Calculations on FrCa(CO3)F [P-62m] with r2SCAN shifted to the HSE06 gap yield a refractive index n (λ → ∞) of 1.62, an electronic dielectric constant of 2.62, a 589 nm refractive index of 1.63, an optical anisotropy Δn in the long-wavelength limit of 0.098, a birefringence at 589 nm of 0.103 and an Abbe value of 67.

With PET-OMAD-S (machine-learned potential), we obtain for Ag2S [P2_12_12_1] a volume per atom of 17 A^3/atom. In the lab, Ag2S (P21/c) shows a volume of 18.90 Å³/atom (diffraction).

With DFT-r2SCAN, we obtain for Na2Ge3P3 [C2/m] an rms displacement u_rms of P along [100] at T = 298 K of 0.115 Å, a square root of the b-axis mean-square displacement of P at 298 K of 0.094 Å and a root-mean-square displacement of phosphorus along the c axis at 298 K of 0.110 Å.

Calculations on the LuIr2(100)/Y3TaO7(010) interface with r2SCAN+rVV10 (remark: this method failed a lab check: work of separation) yield an ideal work of separation of 2.32 J m-2.